{"formula": "InP2S6", "sg": "R3, No. 146", "xc": "r2SCAN+rVV10", "constant-volume heat capacity (Cv, 50 K) [J/(mol K)]": 54.9, "constant-volume heat capacity (Cv, 100 K) [J/(mol K)]": 112.5, "constant-volume heat capacity (Cv, 200 K) [J/(mol K)]": 169.2, "constant-volume heat capacity (Cv, 298 K) [J/(mol K)]": 193.5, "constant-volume heat capacity (Cv, 600 K) [J/(mol K)]": 215.1, "constant-volume heat capacity (Cv, 1000 K) [J/(mol K)]": 221.4}
{"formula": "Co2Al3Si", "sg": "Pn-3m, No. 224", "xc": "PET-OMAD-S (machine-learned potential)", "average linear thermal expansion coefficient at 300 K [ppm/°C]": 15.96, "Grüneisen constant γ at 300 K": 2.518, "Cp (300 K) [J/(mol K)]": 136.56, "entropy at 298.15 K [J/(mol K)]": 141.48}
{"formula": "NiCu3Al2", "sg": "Cmmm", "xc": "r²SCAN", "energy above the ground-state hull [meV atom⁻¹]": 88, "cohesive energy [eV/atom]": 4.19, "density of states at the Fermi level [per eV per atom]": 0.34, "unrenormalized Sommerfeld coefficient γ_0 [mJ/(mol K²)]": 4.86, "mass density [g/cm³]": 6.94}
{"formula": "Mg2NbN3", "sg": "C2/c, No. 15", "xc": "r2SCAN, harmonic", "r2SCAN first phonon gap ω_top/ω_bottom (no gap = 1)": 1, "r2SCAN ZPE [meV atom⁻¹]": 76.5, "r2SCAN vibrational entropy at 298 K [J/(mol K)]": 90.0}
{"formula": "La9ScMg2", "sg": "P4/mmm, No. 123", "xc": "r²SCAN", "energy above the ground-state hull [meV atom⁻¹]": 46, "cohesive energy [eV/atom]": 3.58, "density of states at the Fermi level [per eV per atom]": 1.20, "unrenormalized Sommerfeld coefficient γ_0 [mJ/(mol K²)]": 33.8, "mass density [g/cm³]": 5.49}
{"formula": "Mo2Ga2C", "sg": "P6_3/mmc, No. 194", "xc": "r²SCAN", "V(300 K) [Å3/atom]": 14.59, "theoretical density at a temperature of 300 K [g/cm³]": 7.82, "B_static [GPa]": 159, "bulk modulus B at 0 K [GPa]": 156, "bulk modulus B at 300 K [GPa]": 154, "C_p(300 K) [J/(mol K)]": 109.5, "experimental value": "bulk modulus 139 GPa (synchrotron X-ray diffraction in a diamond anvil cell)"}
{"formula": "WMoFeB2", "sg": "Imm2, No. 44", "xc": "r²SCAN", "energy above the ground-state hull [meV atom⁻¹]": 26, "cohesive energy [eV/atom]": 6.52, "density of states at the Fermi level [per eV per atom]": 0.39, "unrenormalized Sommerfeld coefficient γ_0 [mJ/(mol K²)]": 4.60, "mass density [g/cm³]": 11.47, "DFT+SOC formation energy [eV/atom]": -0.380}
{"formula": "LiCuGe", "sg": "P-6m2", "xc": "r2SCAN, harmonic, at constant volume", "r2SCAN harmonic phonon heat capacity at 298 K [J/(mol K)]": 68.1}
{"formula": "PdGeSe4", "sg": "P2/m, No. 10", "xc": "PBEsol+DMFT", "electronic specific heat coefficient [mJ/(mol K²)]": 2.244}
{"formula": "La2Mn3RhP4", "sg": "P-4m2, No. 115", "xc": "r²SCAN", "energy above the ground-state hull [meV atom⁻¹]": 52, "cohesive energy [eV/atom]": 4.72, "density of states at the Fermi level [per eV per atom]": 0.48, "unrenormalized Sommerfeld coefficient γ_0 [mJ/(mol K²)]": 11.3, "mass density [g/cm³]": 6.08}
{"formula": "Ru3Co5", "sg": "Pmm2, No. 25", "xc": "PBEsol+DMFT", "electronic specific heat coefficient [mJ/(mol K²)]": 65.400}
{"formula": "GdRuO4", "sg": "P-1, No. 2", "xc": "r²SCAN", "constant-volume heat capacity (Cv, 50 K) [J/(mol K)]": 18.0, "constant-volume heat capacity (Cv, 100 K) [J/(mol K)]": 48.0, "constant-volume heat capacity (Cv, 200 K) [J/(mol K)]": 93.0, "constant-volume heat capacity (Cv, 298 K) [J/(mol K)]": 116.4, "constant-volume heat capacity (Cv, 600 K) [J/(mol K)]": 139.2, "constant-volume heat capacity (Cv, 1000 K) [J/(mol K)]": 145.8}